Computed values

| Crystal | Symmetry | Case | Method | Remark | Result | observed |
|---|---|---|---|---|---|---|
| Ba6Pd2Si | P-62m, hexagonal | - | PBEsol | - | ρ 5.66 g/cm³; N(EF) 0.99 per eV per atom | - |
| Na2F | P-3m1, trigonal | - | PBEsol | - | average volume per atom 20 A^3/atom | - |
| Be4P2O5F8 | C2, monoclinic | - | PBE | - | theoretical minimum direct band gap 6.67 eV | - |
| Y2Hf2O7 | Cmcm, orthorhombic | - | r2SCAN | - | ΔEf -3.8 eV per atom | - |
| DyPd3Be2 | P6/mmm, hexagonal | - | r2SCAN | - | bulk modulus K 143 GPa | - |
| Li6MgBr6Cl2 | Imm2 | - | HSE06 | - | theoretical band gap Eg 6.1 eV | - |
| LiSr3SbO6 | R-3c | - | r2SCAN | - | theoretical band gap Eg 4.1 eV | - |
| Li3Cr2O5 | P1, triclinic | - | r2SCAN+U | the magnetic order is undecided | largest site-resolved magnetic moment 2.31 μ_B; volume magnetization μ0M 0.68 T; magnetic energy difference ΔE = E_other − EFM (lowest-energy other order) 1.9 meV per magnetic atom | - |
| Zn(OH)F | Pnma | - | r2SCAN+rVV10 | - | pressure dependence of the mean index of refraction d⟨n⟩/dP 2.77 10⁻³ per GPa; maximum stress-optic coefficient 4 per TPa; largest longitudinal-mode acousto-optic figure of merit 1.05 10⁻¹⁵ s³/kg; Brillouin figure (n⁷p²/ρv)_max 38.5 10⁻⁹ m² s/kg | - |
| VNBr2 | C2/m, monoclinic | - | r2SCAN+rVV10 | - | theoretical minimum direct band gap 1.87 eV | - |
| (100) TiTaGe2Si2 surface | C2, monoclinic | 6.4 Å film | r2SCAN | - | density of electronic states g(E) within roughly 0.2 eV on either side of the Fermi level 0.490 states/eV per atom | - |
| beta-brass (CuZn) | Pm-3m, cubic | - | PBEsol | - | electron-phonon coupling constant λ 0.317; average distance an electron travels between collisions at room temperature 16.60 nm | - |
| NaAsS2 | P2_1/c, monoclinic | - | PBE | - | net spin moment 0.0 μ_B/atom | - |
| SrZn2Sb2 | P-3m1, trigonal | - | PET-MAD-S 1.6 (machine-learned potential) | - | ΔEf -0.6 eV per atom | - |
| K4HgP2 | R-3m, rhombohedral | - | PBEsol | - | theoretical direct gap Eg,dir 1.068 eV | - |
| fluorite-type CoSi2 | - | -0.75% uniaxial strain along [001] | PBE+rVV10L | - | average volume per atom 13 A^3/atom | unstrained CoSi2 (Fm-3m): volume = 12.87 Å³/atom (diffraction) |